DFT results

Within a hybrid's calculation of manganese's light (HSE06 ΔSCF on r2SCAN+U's structure, scaled to measurement), tetragonal Mg2CdZnS4 (I-42m, No. 121) is found to have a Mn²⁺ photoluminescence (PL) energy of 2.189 eV.
Within a hybrid's calculation of manganese's light (HSE06 ΔSCF on r2SCAN+U's structure, scaled to measurement), orthorhombic Cs2MgCl4 (Pnma, No. 62) is found to have a Mn²⁺ photoluminescence (PL) energy of 2.21 eV.
Within a hybrid's calculation of manganese's light (HSE06 ΔSCF on r2SCAN+U's structure, scaled to measurement), monoclinic CdZn2S3 (Cc, No. 9) (ion: Mn2+, site: Zn) is found to have a Mn²⁺ photoluminescence (PL) energy of 2.112 eV.
Within a hybrid's calculation of manganese's light (HSE06 ΔSCF on r2SCAN+U's structure, scaled to measurement), monoclinic SrMgB2O5 (P2_1, No. 4) is found to have a Mn²⁺ photoluminescence (PL) energy of 1.89 eV.